DFT results

trigonal Ca2Ga2O2Se3 [P-3m1] (at 300 K) was studied in r2SCAN+rVV10, where its frequency at 50% cumulative lattice thermal conductivity equals 54 cm⁻¹ and its frequency at 90% cumulative lattice thermal conductivity equals 123 cm⁻¹.
trigonal MgRh2Sn2 [P-3m1] was studied in r²SCAN, where its volume per atom equals 18.6 Å3/atom.
Within r²SCAN, tetragonal AuK5O2Te [P4/mmm] is found to have a hole effective mass (harmonic mean over directions) of 2.056 m₀.
Within WC, tetragonal NiSi2 [P4/mmm] is found to have a theoretical band gap of 0.00 eV.
F on O's site in Li3BO3 [P21/c] (site 4e at 0.47 0.14 0.4, in the growth that favours it most) was studied in r2SCAN with HSE06 band edges, where its E_form (EF at midgap) equals 1.35 eV.
Within r2SCAN+rVV10, Sb0.28Se0.52S0.2 glass (remark: a learned potential made the glass) is found to have an isochoric specific heat capacity from harmonic phonons at 500 K of 0.300 J/g·K and an isochoric specific heat capacity from harmonic phonons at 600 K of 0.302 J/g·K.
tetragonal Co2Mg2P [P4/mbm] was studied in r²SCAN, where its Co 3d orbital occupancy per atom equals 8.1, its occupied Co 3d band center relative to the Fermi level equals -2.24 eV, its P 3p orbital occupancy per atom equals 4.2 and its occupied P 3p band center relative to the Fermi level equals -5.06 eV.
Within r2SCAN+U, Na5LiMn2(CO3)2(PO4)2 [Pm] is found to have a b-axis hole mass mh,b of 36 m₀.
monoclinic Co3MoW [Cc] was studied in GGA-PBEsol, where its volume per atom equals 12.1 Å3/atom.
rhombohedral Ba2O16Zr7 [R-3] was studied in HSE, where its theoretical minimum vertical gap between the valence and conduction bands equals 5.67 eV.
Within r2SCAN+rVV10, orthorhombic AlCa [Cmcm] is found to have a volume per atom of 27.1 Å3/atom.
Within r²SCAN, Zn2Ga3 [P-3m1] is found to have a plasma frequency ωp of 9.64 eV, a square root of the mean-square Fermi velocity of 14.2 ×10⁵ m/s, a ρ0λ product of 7.75 ×10⁻¹⁶ Ω m², a ħω_p,min of 8.92 eV, a maximum Drude plasma frequency of 10.93 eV and a resistivity scaling figure of merit ρλ for the best axis of 6.42 ×10⁻¹⁶ Ω m².
Within HSE06+SOC, the interface of In0.375Al0.3125Ga0.3125P with AlGaAs (Al content 68.75%) on In0.3125Al0.6875P(001) is found to have a ΔEc (Al0.6875Ga0.3125As relative to In0.375Al0.3125Ga0.3125P) of 0.029 eV, a ΔEv (In0.375Al0.3125Ga0.3125P relative to Al0.6875Ga0.3125As) of -0.339 eV, a theoretical band gap of In0.375Al0.3125Ga0.3125P of 2.175 eV and a theoretical band gap of Al0.6875Ga0.3125As of 1.864 eV.
Within r²SCAN, monoclinic Cu7Pd5 [C2/m] is found to have a mean Bader atomic volume of palladium of 15.4 Å^3 and a mean Bader atomic volume of copper of 11.3 Å^3.
monoclinic C12H8CoN2O6 [C2/c] was studied in r2SCAN+rVV10, where its volume per atom equals 9.7 Å3/atom.
orthorhombic CuInS3Sr [Cmcm] was studied in r²SCAN, where its formation energy relative to the convex hull equals 79 meV/atom, its E_coh equals 3.99 eV per atom and its density equals 4.81 g cm⁻³.
rocksalt AsY was studied in r²SCAN, where its volume per atom equals 24.7 Å3/atom. In experiments on AsY (Fm-3m), the volume is 24.21 Å³/atom (diffraction).
Within r²SCAN, orthorhombic Au3Ba4Sn [Pmm2] is found to have a mean Bader atomic volume of barium of 31.3 Å^3, a mean Bader atomic volume of gold of 38.5 Å^3 and a mean Bader atomic volume of tin of 42.0 Å^3.
Ba2GaO3Br [P4/nmm] (on the lattice of Ba2InO3Br) was studied in r2SCAN+D3(BJ), where its theoretical band gap equals 1.95 eV.
Within SevenNet-l3i5 (machine-learned potential), trigonal Br6ScSnTl [P312] (+1.5% uniaxial strain along [1-100]) is found to have a volume per atom of 38.8 Å3/atom.
HfNiRh2 [P4/mmm] was studied in r²SCAN, where its absolute value of the nuclear quadrupole coupling constant of nickel equals 0.284 MHz, its highest zero-field quadrupole resonance frequency of the Ni nuclei equals 0.142 MHz, its principal component of the electric field gradient at the rhodium site equals -5.84 ×10²¹ V/m² and its EFG asymmetry parameter η at the Rh site equals 0.30.
Within MS-B86bl, tetragonal Al4CoNi2Pt [I4mm] is found to have a theoretical band gap of 0.00 eV.
Within r2SCAN+SOC, orthorhombic NiS5Ta2 [Cmcm] (remark: The undoped crystal's own electrons and holes change the coefficient by 10 μV/K or more up to 10²⁰ per cm³ at 300 K, up to 10²⁰ at 600 K and up to 10²¹ at 900 K, and the second set's often at heavier doping and lower temperature too. Those values, of which some even have their sign reversed, hang on the gap, and on giving electrons and holes the same relaxation time. r2SCAN usually makes a gap too narrow. HSE06 gives these bands a gap of 0.46 eV) is found to have an undoped conductivity σ divided by scattering time τ at room temperature of 5.6 ×10¹⁸ per Ω m s, an undoped conductivity σ divided by scattering time τ at 600 K of 12 ×10¹⁸ per Ω m s and an undoped conductivity σ divided by scattering time τ at 900 K of 16 ×10¹⁸ per Ω m s.
Within r2SCAN+rVV10 with HSE06 band edges, La replacing Th (La_Th) in tetragonal Cl4Th [I4_1/amd] (remark: further charges may be stable) is found to have an acceptor level (0/-) above Ev of 1.22 eV and an acceptor level (0/-) below Ec of 4.10 eV.
C on Si's site next to P on Si's site in 4H-SiC [P63mc] was studied in HSE (remark: shallow levels aren't counted), where its most positive stable net charge equals 1 e and its lowest stable charge state q_min equals -1 e.
Within HSE, triclinic Cl4CuZn [P-1] is found to have a maximum absolute site-projected moment within Cu spheres of 0.66 Bohr magnetons.
Within r²SCAN, trigonal C2Se2TiZr3 [P3m1] is found to have a volume per atom of 15.7 Å3/atom.
TmRh2Ge2 [I4/mmm] was studied in r²SCAN, where its mean Bader atomic volume of thulium equals 15.6 Å^3, its mean Bader atomic volume of rhodium equals 18.4 Å^3 and its mean Bader atomic volume of germanium equals 16.5 Å^3.
Within vdW-DF-cx, hexagonal Mo3N2 [P6_3/mmc] is found to have a volume per atom of 11.1 Å3/atom.
the AlAs(110)/CuInS2(110) interface was studied in r2SCAN+rVV10, where its work of separation equals 1.69 J/m2, its shortest interatomic distance across the interface equals 2.29 Å and its dipole at the interface equals 0.01 eV.
orthorhombic perovskite-type LaGaO3(120) with a W(110) overlayer was studied in r2SCAN+rVV10 (remark: the interface didn't stay intact; this method failed a lab check: a work of adhesion's change between two substrates), where its work of separation equals 2.16 J/m2, its effective work of adhesion min(W_sep, 2γ_metal) equals 2.16 J/m2 and its equilibrium contact angle equals 117 degrees.
Within r²SCAN, monoclinic CaO4SiSr [P2_1/m] is found to have an elastic stiffness C46 of -9.3 GPa.